Calculated properties

[PBEsol+DMFT] Cu3Au-type Ni3Sn: electronic heat capacity coefficient = 9.164 mJ/(mol K²); vs measured: Ni3Sn (P63/mmc): Sommerfeld coefficient 9 mJ/(mol K²) (from the heat capacity, on a polycrystal)